First-principles data

Task: estimate the r2SCAN+rVV10 result for KNa2AlF6 (space group Fm-3m, #225).
Answer: enthalpy of formation -3.25 eV per atom

Task: estimate the r2SCAN with independent particles and HSE06's gap result for Hg2GeO4 (space group Fddd, #70).
Answer: ion-clamped dielectric constant within the independent-particle approximation (IPA) 4.29, polarization anisotropy of the absorption onset 0.43 eV, theoretical maximum solar cell efficiency for a film 500 nm thick 5.6 % and optical absorption coefficient α at 589 nm 0.00 per μm

Q: What does LDA give for antifluorite Na2S (space group Fm-3m, #225)?
A: The mean atomic volume is 21.7 Å³/atom.
In experiments on it, the volume is 23.39 Å³/atom (diffraction).

Task: estimate the r2SCAN, against HSE06's band edges result for interstitial H in InAlS3 (space group Cc).
Answer: interstitial hydrogen donor depth EC − ED 0.80 eV, acceptor level above the VBM 2.57 eV and deepest defect transition level, from the nearer of the VBM and CBM 0.80 eV

Task: estimate the r2SCAN result for SrVTcB6 (space group Imm2).
Answer: mean atomic volume 10.2 Å³/atom

Q: What does PBE give for ThTc2Si2 (space group I4/mmm, #139)?
A: The enthalpy of formation is -0.66 eV per atom.

Q: What does LDA give for antifluorite Rb2S (space group Fm-3m, #225) (remark: doubtful)?
A: The hole eff. mass (directional harmonic avg.) is 2.416 m0.

Q: What does r2SCAN+U give for PbBeMnO4 (space group Pnma, #62)?
A: The ρ is 6.75 g/cc and the decomposition energy ΔEd (compound minus competing phases) is 64 meV atom⁻¹.

Task: estimate the HSE06+D3 result for SnSe (space group Pnma, #62).
Answer: calculated energy band gap 0.75 eV
When it is measured, the band gap is 0.9 eV (orthorhombic GeS type).

Task: estimate the PET-MAD-S 1.6 (machine-learned potential) result for delta′-NbN.
Answer: frequency of the lowest Γ-point optical mode (negative values denote imaginary frequencies) 174.8 1/cm

Task: estimate the r2SCAN result for Ba2Ni2Cl (space group P-6m2, #187).
Answer: ρ 5.24 g/cc, decomposition energy ΔEd (compound minus competing phases) 23 meV atom⁻¹, cohesive energy (E_coh) 3.81 eV per atom and total density of states (TDOS) at EF 0.28 per eV per atom

Q: What does GLLB-SC give for MgZn2S3 (space group I-4m2)?
A: The calculated lowest direct bandgap is 4.331 eV.

Task: estimate the r2SCAN, of the electrons alone, at long wavelengths result for KBe2(BO3)F2 (space group R-3c, #167).
Answer: birefringence 0.080 and n 1.480
In experiments on KBe2(BO3)F2 (R32), the size of the birefringence is 0.088 (at 400 nm, optically negative) and the refractive index is 1.487 (at 400 nm, in the basal plane).

Q: What does r2SCAN give for GeO2 doped to 10^18.3 cm⁻³ with aluminum and grown at 1000 °C in 10^−0.5 bar of hydrogen with the anion chemical potential a fraction 0.9 of the way from the anion-poor to the anion-rich limit (remark: hydrogen from H2 or its compound with the anion, whichever gives it the lower chemical potential)?
A: The 300 K Fermi level is 0.105 eV, the acceptor ionisation energy is 0.112 eV, the log10 concentration at the solubility limit (at./cm³) is 20.22 and the supersaturation in energy terms is -0.989 eV.

Q: What does AM05 give for φ-AgIn2 (+1% (001) biaxial strain)?
A: The density of states N(E) averaged over approximately EF ± 0.2 eV is 0.404 states/eV per atom and the average in-plane stress (σxx + σyy)/2 (tensile > 0) is 1.134 GPa.

Task: estimate the r2SCAN+rVV10 result for TlI (space group Fd-3m, #227).
Answer: ρ 7.45 g/cc, decomposition energy ΔEd (compound minus competing phases) 330 meV atom⁻¹ and cohesive energy (E_coh) 2.30 eV per atom
When TlI (Cmcm) is measured, the cohesive energy is 2.1 eV per atom. When TlI (phase not stated) is measured, the density is 7.1 g/cm³ (one of two forms listed, form not named).

Q: What does r2SCAN give for CoRuF6 (space group R-3, #148)?
A: The magnetic moment per atom is 0.00 μB per atom.

Q: What does PBE give for LiF (at 15 gigapascals)?
A: The Voigt–Reuss–Hill shear modulus is 76.12 GPa, the Hill Young's modulus EH is 189.9 GPa, the elastic stiffness c11 is 230.4 GPa, the elastic stiffness c12 is 72.64 GPa and the elastic stiffness c44 is 74.32 GPa.
Experiment gives LiF (Fm-3m) at ambient pressure a C11 of 113 GPa (single crystal) and a C12 of 42 GPa (300 K). Experiment gives LiF (cubic, Fm-3m) at ambient pressure a shear modulus of 48 GPa (293 K, polycrystal average from single-crystal data), a Young's modulus of 116 GPa (293 K, polycrystal average from single-crystal data) and a C44 of 63.5 GPa (single crystal, 298 K).

Q: What does r2SCAN+U fit to orders give for KNiFeF6 (space group Pmmm, #47)?
A: The magnon bandwidth from energy mapping is 87 meV, the Weiss temperature θ from a fit to spin-configuration energies is -386 K, the magnon velocity vm by energy-mapping analysis is 18.7 km/s and the mean-field T_N from exchange constants fitted to magnetic orderings is 402 K.

Q: What does r2SCAN+D4 give for (C2H6O)2(Cl2) (space group C2/m, #12)?
A: The enthalpy of formation is -0.31 eV per atom.

Q: What does PBE give for Pd?
A: The density of states N(E) averaged over approximately EF ± 0.2 eV is 2.126 states/eV per atom, the average electron speed at the Fermi level is 2.934 10⁵ m/s, the orientationally averaged unscreened plasma frequency is 7.430 eV and the bulk resistivity × MFP, directional mean is 4.144 10⁻¹⁶ Ω m².
When it is measured, the plasma energy is 5.5 eV.

Task: estimate the PBE result for TaPtB (space group Cmcm, #63).
Answer: ρ 16.74 g/cc, cohesive energy (E_coh) 7.38 eV per atom and total density of states (TDOS) at EF 0.32 per eV per atom

Q: What does PET-OMAD give for Ca3PdAu2Zn3 (space group P-62m, #189)?
A: The (∂P/∂T)_V at room temperature (MLIP) is 3.49 MPa/K.

Q: What does r2SCAN give for GdPd5Ag2 (space group Immm)?
A: The ρ is 11.22 g/cc, the decomposition energy ΔEd (compound minus competing phases) is 58 meV atom⁻¹, the cohesive energy (E_coh) is 4.19 eV per atom and the total density of states (TDOS) at EF is 0.32 per eV per atom.